Calculated properties

We ran DD-r2SCANH with spin-orbit coupling on TlAlO2 (R32) and found that its offset of the lowest direct gap above the band gap computed with DD-r²SCANH is 0.33 eV.
When Cu2HgI4 (I-4) (gap: HSE06, wavelength: 589, thickness: 500) is calculated with r2SCAN+D4 with independent particles and HSE06's gap, the ε∞ (IPA) is 5.84.
When cubic BAs (F-43m) ((001) plane strained biaxially by -1.5%) is calculated with PBEsol (remark: without LO-TO splitting), the maximum zone-center phonon frequency (no LO-TO splitting) is 707 1/cm. As measured, unstrained BAs (zinc blende, F-43m) has a highest zone-centre phonon of 698 cm⁻¹ (single crystal, 294 K, Raman spectroscopy).
When LuAgF4 (P4/nbm) is calculated with r2SCAN, the magnetic moment is 0.0 μ_B/atom.
We ran r2SCAN+D4 on NH4Br phase III and found that its mass per unit volume is 2.47 g/cm³ and its energy relative to competing phases is -91 meV/atom. When NH4Br (solid, Pm-3m) is measured, the density is 2.4314 g/cm³ (300 K, cubic).
We ran r2SCAN+rVV10 on Ho2Sb5 (P2_1/m) and found that its max. eigenvalue of the ωp tensor is 2.27 eV and its ħω_p,max − ħω_p,min is 1.36 eV.
When SrLa2ON2 (P3m1) is calculated with r2SCAN+rVV10, the formation energy from the elements is -2.1 eV/atom.
We ran BLYP on TaNbB2 (P4/mmm) and found that its theoretical band gap is 0.0 eV.
When Sr4Bi3 (I-43d) is calculated with LDA (remark: doubtful), the near-Fermi-level density of states (DOS, window half-width ≈ 0.4 eV) is 0.530 states/eV per atom.
When TlBa2TaO6 (Fm-3m) is calculated with r2SCANh, the theoretical minimum vertical gap between the valence and conduction bands is 4.06 eV, the mass per unit volume is 8.45 g/cm³ and the energy relative to competing phases is -42 meV/atom.
When KLaO2 (R-3m) is calculated with PBEsol, the lowest zone-center optical phonon frequency (negative if imaginary) is 88.81 1/cm, the mean phonon thermal conductivity κph at a temperature of 300 K is 4.800 W/m-K, the lattice thermal conductivity perpendicular to the c axis at 300 K is 5.994 W/m-K, the phonon thermal conductivity along the c-axis at 300 K is 2.412 W/m-K and the average κL at 300 K (isotopically pure) is 4.816 W/m-K.
We ran PBEsol on HfSiC2 (P3m1) (+0.8% biaxial strain in the (0001) plane) and found that its bulk modulus B is 165 GPa.
When Cs2Ti2GeO7 (P-42_1m) is calculated with r2SCAN+rVV10, the V/N is 19 A^3/atom.
When TlAlF6 (P4122) is calculated with PBE0, the magnetic moment is 0.0 μ_B/atom.
We ran a learned potential, at 300 K with vibrations, on a structure that the potential relaxed and DFT didn't on Pd5Ga3 (Cmmm) and found that its MLIP atomic volume at 300 K with phonon contributions is 14.49 A^3/atom. Experimentally, Pd5Ga3 (Pbam) has a volume of 14.35 Å³/atom (diffraction).
When rock-salt BaSe (Fm-3m) (-1.5% uniaxial strain along [110], other dimensions held) is calculated with PBEsol, the mean nearest-neighbour (NN) spacing is 3.255 Å, the minimum distance from Ba to its nearest neighbors is 3.255 Å and the longest center-to-vertex distance in the Ba coordination polyhedron is 3.279 Å.